DFT results

Q: What does r2SCAN+rVV10 give for Au1 Sb2 Sr4 (R-3m, #166)?
A: The average QTAIM atomic volume of Sr is 22.1 Å³, the average QTAIM atomic volume of Au is 36.3 Å³ and the average QTAIM atomic volume of Sb is 57.2 Å³.

Task: estimate the r2SCAN meta-GGA result for Lu4 N5 Pu1 (I4/mmm, #139).
Answer: Pu-site μ_spin magnitude (incl. SOC) 3.88 Bohr magnetons

Task: estimate the HSE06 hybrid DFT result for F6 Fr2 Rb1 V1 (R-3m, #166).
Answer: largest absolute integrated magnetization in any V atomic sphere 1.55 Bohr magnetons

Q: What does r2SCAN+rVV10 give for VH2(110) on Ag2O3(010)?
A: The shortest film–substrate distance is 0.98 Å and the interface dipole barrier is -2.34 eV.

Q: What does optB88-vdW give for Al2 Pt5 Y1 (I4/mmm, #139)?
A: The formation energy per atom is -1.13 eV per atom.

Q: What does r2SCAN+U give for Ni4 O12 P3 (I-42d, #122) (temperature: 100, grain: 60)?
A: The four-phonon scattering fraction for heat-carrying modes at 100 K from the Boltzmann transport equation with r2SCAN+U is 0.70 % and the Λ50 (r2SCAN+U phonon BTE, 100 K) is 271.2 nm.

Q: What does DFT (PBEsol) give for HfTiMo2N4 (P2/m)?
A: The lowest q = 0 optical phonon frequency ν_opt (minus sign if imaginary) is 131.6 1/cm.

Task: estimate the r2SCAN with HSE06 band edges result for fluorine at the oxygen position (FO) in CaSc2O4 (calcium scandate) (Cmcm, #63) (4c site at fractional coordinates (0, 0.45, 0.25), growth optimized for forming this defect) (remark: further charges may be stable).
Answer: defect formation energy at mid-gap -1.83 eV

Q: What does r2SCAN with HSE06 band edges give for Zn vacancy in Sr2ZnPdO5 (Cmc21)?
A: The (−1/−2) thermodynamic transition level above the valence band edge is 1.75 eV and the (−1/−2) thermodynamic transition level below the conduction band edge is 0.17 eV.

Q: What does r2SCAN meta-GGA give for Rb2BeH4 (Pnma)?
A: The valence-band separation Ev1 − Ev2 is 0.00 eV.

Q: What does r2SCAN meta-GGA give for Ca1 Mg2 Sr1 (P4/mmm, #123)?
A: The Ca quadrupolar coupling magnitude is 0.558 MHz, the max. NQR freq. (Ca) is 0.120 MHz, the Vzz at the Mg nucleus is -0.08 ×10²¹ V/m², the asymmetry parameter of the electric field gradient at Mg is 0.03, the Mg quadrupolar coupling magnitude is 0.388 MHz and the max. NQR freq. (Mg) is 0.116 MHz.

Task: estimate the r2SCAN+rVV10 shifted to the HSE06 gap result for Br7 In3 Se1 (P3m1, #156).
Answer: long-wavelength limit of the optical refractive index n∞ 2.13, ε_inf 4.53, real part of the complex refractive index at 589 nm 2.22, optical anisotropy Δn in the long-wavelength limit 0.034, optical birefringence at 589 nm 0.035 and Abbe number (νd) 15

Q: What does rigid-ion Morse (force field) give for Mg1 O3 Zn2 (I-4m2, #119)?
A: The atomic volume is 11.8 Å³ per atom.

Task: estimate the B3LYP result for pyrochlore Sn2Ta2O7.
Answer: theoretical VBM–CBM gap 2.83 eV

Task: estimate the r2SCAN+rVV10 result for Pt(NH3)4Cl2·4NH3 (P21/c).
Answer: electron effective mass me* at 7° from the (001) normal 0.50 m_0, electron effective mass along b 0.56 m_0 and electron mass 7° off the a-axis 0.60 m_0

Q: What does r2SCAN+rVV10 shifted to the HSE06 gap give for Rb2GaAlSe4 (Fddd)?
A: The long-wavelength limit of the optical refractive index n∞ is 2.07, the ε_inf is 4.30, the real part of the complex refractive index at 589 nm is 2.16, the optical anisotropy Δn in the long-wavelength limit is 0.098, the optical birefringence at 589 nm is 0.107 and the Abbe number (νd) is 18.

Q: What does r2SCAN+U give for Cr1 Mn1 O6 Y2 (P21/c, #14) (remark: elastically unstable)?
A: The C46 is -10.6 GPa.

Task: estimate the r2SCAN meta-GGA result for B2 Co1 Cr2 (Immm, #71).
Answer: interband contribution to ε2 at 0.5 eV 68, interband contribution to ε2 at 0.75 eV 49, interband contribution to ε2 at 1 eV 52, interband contribution to ε2 at 1.25 eV 45, interband contribution to ε2 at 1.5 eV 46 and interband contribution to ε2 at 2 eV 31

Q: What does r2SCAN+U+rVV10 give for FeF3 (iron trifluoride) (R-3, #148)?
A: The mh (∥ ab) is 17 m_0 and the mh* (∥ c) is 17 m_0.

Task: estimate the r2SCAN+U result for Cl1 Fe2 O4 P1 (C2/c, #15).
Answer: Fe 3d electron count per atom (filled states) 6.2, mean energy of the filled iron 3d states measured from the valence band edge -3.36 eV, P 3p electron count per atom (filled states) 1.0, mean energy of the filled phosphorus 3p states measured from the valence band edge -6.53 eV, O 2p electron count per atom (filled states) 5.1 and mean energy of the filled oxygen 2p states measured from the valence band edge -4.33 eV

Task: estimate the r2SCAN meta-GGA result for In1 Pt7 Sb2 (I4/mmm, #139).
Answer: interband contribution to ε2 at 3 eV 12 and interband contribution to ε2 at 5 eV 6.8

Task: estimate the HSE06 hybrid DFT result for Ce1 Fr1 O8 S2 (P-3, #147).
Answer: theoretical lowest direct bandgap 4.92 eV

Q: What does r2SCAN meta-GGA give for Ba2 Bi1 Nb1 O6 (C2/m, #12)?
A: The theoretical Eg (direct) is 2.433 eV.
As measured, Ba2 Bi1 Nb1 O6 (double perovskite, R-3) has a smallest direct gap of 3.24 eV (film, UV-vis transmission and reflection).

Q: What does BLYP give for Co3O4 (tricobalt tetroxide) (Fd-3m, #227)?
A: The Co spin magnetic moment ms is 2.17 Bohr magnetons.
As measured, it has an ordered moment of 3.02 μB (normal spinel, for Co).

Q: What does HSE06 hybrid DFT give for α-Al4SiC4?
A: The theoretical VBM–CBM gap is 1.96 eV.
As measured, it has a band gap of 2.4 eV (hexagonal, single crystal, UV-Vis-NIR transmittance).

Q: What does r2SCAN meta-GGA give for Mo2 Ti1 (Fmmm, #69)?
A: The Vzz at the Ti nucleus is 2.16 ×10²¹ V/m², the asymmetry parameter of the electric field gradient at Ti is 0.44, the Ti quadrupolar coupling magnitude is 12.9 MHz, the max. NQR freq. (Ti) is 2.71 MHz, the Vzz at the Mo nucleus is -1.90 ×10²¹ V/m² and the asymmetry parameter of the electric field gradient at Mo is 0.01.

Q: What does HSE06 hybrid DFT give for a vacancy of O next to a vacancy of Ti in rutile TiO2 (P42/mnm) (remark: sensitive to the host's soft mode; the host may rearrange around v_O–v_Ti(+2); a lower state of v_O–v_Ti(+2) may be missing; the host may rearrange around v_Ti(0))?
A: The binding energy of the complex (positive if bound) for V(O)^{••} + V(Ti)^{×} → (V(O)-V(Ti))^{••} is 0.24 eV.

Q: What does r2SCAN+rVV10 give for Ca11 Sb10 (I4/mmm, #139)?
A: The DOS(EF) (with SOC) is 0.19 per eV per atom.

Task: estimate the r2SCAN+U result for F1 Mo1 O1 (Pmn21, #31).
Answer: formation energy per atom -2.27 eV per atom

Q: What does r2SCAN meta-GGA give for LaSc2Au3 (P4/mmm)?
A: The plasma frequency is 4.79 eV, the Fermi-surface rms average of vF is 5.37 ×10⁵ m/s, the bulk resistivity × electron mean free path is 12.1 ×10⁻¹⁶ Ω m², the lowest free-carrier plasma energy is 2.78 eV, the maximum plasma frequency is 5.53 eV and the product of resistivity and electron mean free path along the most favourable axis is 9.31 ×10⁻¹⁶ Ω m².

Task: estimate the r2SCAN meta-GGA result for O6 Pd1 Sr2 Te1 (C2/m, #12).
Answer: Pd 4d electron count per atom (filled states) 8.6, mean energy of the filled palladium 4d states measured from the valence band edge -1.96 eV, Te 5s electron count per atom (filled states) 0.7, mean energy of the filled tellurium 5s states measured from the valence band edge -10.03 eV, Te 5p electron count per atom (filled states) 1.2 and mean energy of the filled tellurium 5p states measured from the valence band edge -6.04 eV

Task: estimate the DFT-LDA result for Zn4Pb3SiAs8 (C2).
Answer: D(E) averaged from about 0.4 eV below to about 0.4 eV above EF 0.170 states/eV per atom